First-principles data

- ordered RbBr0.75Cl0.25 (Pm-3m, cubic): PET-OMAD-S (machine-learned potential) GH 7.36 GPa, Young's modulus E in the Hill approximation 18.93 GPa, frequency of the highest optical mode at Γ in the computed cell 94.12 cm⁻¹, ΔH_mix relative to RbCl (Fm-3m) and RbBr (Fm-3m) 5.593 meV per atom, Poisson's ratio (Voigt–Reuss–Hill average) 0.285, speed of sound (longitudinal, polycrystalline) 2.730 km/s
- rutile GeO2 (P42/mnm, tetragonal): PET-OMAD-S (machine-learned potential) GH 130.7 GPa, Young's modulus E in the Hill approximation 329.1 GPa, elastic tensor component C11 286.0 GPa, elastic tensor component C12 176.5 GPa, elastic tensor component C13 164.7 GPa, elastic tensor component C33 528.9 GPa [observed: shear modulus 150.8 GPa (rutile structure, 298 K, isotropic average), Young's modulus 378 GPa (tetragonal), C11 337.2 GPa (single crystal, ultrasonics), C12 188.2 GPa (rutile structure, 298 K), C13 187.4 GPa (single crystal, ultrasonics), C33 599.4 GPa (single crystal, ultrasonics)]
- fluorite-type LuH2: PET-OMAD-S (machine-learned potential) GH 98.33 GPa, Young's modulus E in the Hill approximation 226.9 GPa, elastic tensor component C11 236.4 GPa, elastic tensor component C12 45.57 GPa, elastic tensor component C44 100.3 GPa, Poisson's ratio (Voigt–Reuss–Hill average) 0.154
- InGa2N3 (P3m1, trigonal): PET-OMAD-S (machine-learned potential) GH 74.78 GPa, Young's modulus E in the Hill approximation 193.7 GPa, elastic tensor component C11 271.8 GPa, elastic tensor component C12 100.8 GPa, elastic tensor component C13 86.90 GPa, elastic tensor component C33 326.7 GPa
- AgCuAl2 (Pmm2, orthorhombic): MACE-MPA-0 (machine-learned potential) GH 34.87 GPa, Young's modulus E in the Hill approximation 93.53 GPa, Poisson's ratio (Voigt–Reuss–Hill average) 0.341, speed of sound (longitudinal, polycrystalline) 4.832 km/s, transverse elastic wave velocity in the polycrystal 2.372 km/s, elastic-constant Debye temperature TD 320.9 K
- B1 RbCl: PBEsol GH 8.41 GPa, Young's modulus E in the Hill approximation 21.59 GPa, elastic tensor component C11 39.09 GPa, elastic tensor component C12 5.39 GPa, elastic tensor component C44 5.07 GPa [observed: shear modulus 7.5 GPa (cubic, polycrystal, 293 K), Young's modulus 19 GPa (polycrystal, 298 K), C11 36.46 GPa (295 K), C12 6.2 GPa (cubic, 298 K), C44 4.7 GPa (cubic, 298 K)]
- antiperovskite Ca3NBi: PBEsol GH 50.80 GPa, Young's modulus E in the Hill approximation 118.4 GPa, elastic tensor component C11 125.6 GPa, elastic tensor component C12 25.60 GPa, elastic tensor component C44 51.33 GPa
- villiaumite (NaF): revPBE GH 25.89 GPa, Young's modulus E in the Hill approximation 63.30 GPa, elastic tensor component C11 73.64 GPa, elastic tensor component C12 20.24 GPa, elastic tensor component C44 25.36 GPa, Poisson's ratio (Voigt–Reuss–Hill average) 0.223 [observed: shear modulus 30.7 GPa, Young's modulus 77 GPa (polycrystal, 298 K), C11 108.5 GPa (4.2 K), C12 24.3 GPa (295 K), C44 28 GPa (villiaumite, single crystal, 298 K), Poisson's ratio 0.234 (298.15 K)]
- CaPbS2 (P4/mmm, tetragonal): PBEsol GH 34.14 GPa, Young's modulus E in the Hill approximation 86.28 GPa, frequency of the highest optical mode at Γ in the computed cell 199.8 cm⁻¹, Poisson's ratio (Voigt–Reuss–Hill average) 0.264, speed of sound (longitudinal, polycrystalline) 4.464 km/s, transverse elastic wave velocity in the polycrystal 2.529 km/s
- TiCuAl2 (P4/mmm, tetragonal): PET-MAD-S 1.6 (machine-learned potential) GH 68.99 GPa, Young's modulus E in the Hill approximation 173.3 GPa, elastic tensor component C11 196.4 GPa, elastic tensor component C12 54.28 GPa, elastic tensor component C13 100.4 GPa, elastic tensor component C33 162.6 GPa
- WMo2Pt (P4/mmm, tetragonal): PET-OMat-S (machine-learned potential) GH 94.80 GPa, Young's modulus E in the Hill approximation 253.3 GPa, elastic tensor component C11 321.7 GPa, elastic tensor component C12 233.1 GPa, elastic tensor component C13 224.7 GPa, elastic tensor component C33 309.4 GPa
- HfTiW2O8 (P1): MACE-MPA-0 (machine-learned potential) GH 60.23 GPa, Young's modulus E in the Hill approximation 161.9 GPa, frequency of the highest optical mode at Γ in the computed cell 620.3 cm⁻¹, ΔH_mix relative to HfWO4 (Pc) and TiWO4 (Pc) 3.340 meV per atom, Poisson's ratio (Voigt–Reuss–Hill average) 0.344, speed of sound (longitudinal, polycrystalline) 5.346 km/s